Within DFT (r2SCAN), Ca5Sn3H in I4/mcm is found to have a μ_0M_s of 0.028 T and a spin polarization at E_F of -17 %.
HgAuUTe3 in Cmcm was studied in r²SCAN+rVV10, where its μ_0M_s equals 0.14 T and its spin polarization at E_F equals 14 %.
Within DFT (r2SCAN), Co4Ga in P-1 is found to have a μ_0M_s of 1.38 T and a spin polarization at E_F of -57 %.
Within DFT (r2SCAN), Sr2LuRuO6 in P2_1/c is found to have a μ_0M_s of 0.00 T and a FM stabilisation energy against the most favourable competing order of -39 meV per magnetic atom.
TiV14Cr in Cmmm was studied in DFT (r2SCAN), where its μ_0M_s equals 0.13 T and its spin polarization at E_F equals -5 %.
Within r²SCAN+U+rVV10, copper(II) perrhenate in P-1 is found to have a μ_0M_s of 0.070 T. Experiment gives CuRe2O8 (C2/m) a saturation moment per atom of 0.09091 μB (powder, 2 K, VSM M-H curve to 9 T).
Within r²SCAN+U, MnIrO4 in Cmmm is found to have a μ_0M_s of 0.40 T and a spin polarization at E_F of 41 %.
Cs3SrNp2O9 in P3m1 was studied in r²SCAN+U, where its μ_0M_s equals 0.044 T.
Fe5Pt6Al in Cmmm was studied in DFT (r2SCAN), where its μ_0M_s equals 1.24 T and its spin polarization at E_F equals -51 %.
RbMgZnF6 in Imma was studied in DFT (r2SCAN), where its μ_0M_s equals 0.088 T and its spin polarization at E_F equals -100 %.
Ba3Ag4Al4 in I-43m was studied in DFT (r2SCAN), where its μ_0M_s equals 0.032 T and its spin polarization at E_F equals -10 %.
Within DFT (r2SCAN), Hf3Mn2Zn in P4/mmm is found to have a μ_0M_s of 0.41 T and a spin polarization at E_F of -51 %.
MgHfCuIn in P4mm was studied in DFT (r2SCAN), where its μ_0M_s equals 0.043 T and its spin polarization at E_F equals -21 %.
Within r²SCAN+rVV10, Na3MnNp2Te6 in C2/m is found to have a μ_0M_s of 0.38 T and a spin polarization at E_F of 100 %.
Within r²SCAN+U+rVV10, CoC4O4·6H2O in P2_1/c is found to have a μ_0M_s of 0.15 T.
Within DFT (r2SCAN), Co2Ni5Pd in Pbam is found to have a μ_0M_s of 1.03 T and a spin polarization at E_F of -78 %.
Within DFT (r2SCAN), CrThSe3 in Pnma is found to have a μ_0M_s of 0.39 T.
CuRhTeO6 in C2/c was studied in r²SCAN+U, where its μ_0M_s equals 0.23 T and its spin polarization at E_F equals -100 %.
CsRb2CeF6 in P2_1/c was studied in r²SCAN+U, where its μ_0M_s equals 0.050 T.
Within r²SCAN+rVV10, Ba2InNpS6 in P2_1/c is found to have a μ_0M_s of 0.090 T.
Ti3VIn2 in P-3m1 was studied in DFT (r2SCAN), where its μ_0M_s equals 0.087 T and its spin polarization at E_F equals -45 %.
WCo5Ga4 in P4/mmm was studied in DFT (r2SCAN), where its μ_0M_s equals 0.006 T and its spin polarization at E_F equals 6 %.
Within DFT (r2SCAN), Ti2Mn2Sn in Cmmm is found to have a μ_0M_s of 0.55 T and a spin polarization at E_F of -39 %.
Sc3Zr in Imm2 was studied in DFT (r2SCAN), where its μ_0M_s equals 0.12 T and its spin polarization at E_F equals 6 %.